Q: What does r²SCAN+U give for MnSnO4 in I41md?
A: The computed minimum direct energy gap is 1.51 eV.

Task: estimate the HSE06 hybrid DFT result for CuHg3Te2I3 in P1.
Answer: computed minimum direct energy gap 1.59 eV

Task: estimate the HSE06 hybrid DFT result for TiB4O8 in I-42m.
Answer: computed minimum direct energy gap 6.02 eV and mass per unit volume 1.81 g/cm3

Q: What does HSE06 hybrid DFT give for CaCd2As2 in P-3m1?
A: The computed minimum direct energy gap is 1.02 eV.

Q: What does HSE06 hybrid DFT give for BaSrCdSb2 in Cmc21?
A: The computed minimum direct energy gap is 1.13 eV.

Task: estimate the HSE06 hybrid DFT result for PbSe in R3.
Answer: computed minimum direct energy gap 1.25 eV
In experiments on PbSe (rocksalt, Fm-3m), the smallest direct gap is 0.29 eV (300 K).

Q: What does HSE06 hybrid DFT give for NaMgGeSe3 in P-31m?
A: The computed minimum direct energy gap is 2.98 eV.

Q: What does HSE06 hybrid DFT give for B2H5Cl in P21?
A: The computed minimum direct energy gap is 6.64 eV.

Q: What does r2SCAN meta-GGA give for CaAlSiN3 in Cc?
A: The computed minimum direct energy gap is 4.07 eV.
When CaAlSiN3 (orthorhombic, Cmc21) is measured, the band gap is 4.91 eV.

Q: What does HSE06 hybrid DFT give for Rb2SnGeO3 in R3m?
A: The computed minimum direct energy gap is 1.91 eV, the mass per unit volume is 4.37 g/cm3 and the E_compound − E_competing phases is 87 meV/atom.

Task: estimate the HSE06 hybrid DFT result for SrAu2F8 in I422.
Answer: computed minimum direct energy gap 4.40 eV

Q: What does HSE06 hybrid DFT give for SrSi2 in P4332?
A: The computed minimum direct energy gap is 0.05 eV.
Experiment gives SrSi2 (P4332) a smallest direct gap of 0.04 eV (polycrystal, interband onset in infrared optical conductivity).

Q: What does HSE06 hybrid DFT give for RbYHgTe3 in Cmcm?
A: The computed minimum direct energy gap is 1.68 eV.

Task: estimate the HSE06 hybrid DFT result for MnS2O7 in C2.
Answer: computed minimum direct energy gap 6.47 eV

Task: estimate the HSE06 hybrid DFT result for CaThF6 in Fm-3m.
Answer: computed minimum direct energy gap 9.13 eV, mass per unit volume 3.53 g/cm3 and E_compound − E_competing phases 46 meV/atom

Q: What does r2SCAN meta-GGA give for Sr2ScOsO6 in C2/m?
A: The computed minimum direct energy gap is 0.96 eV.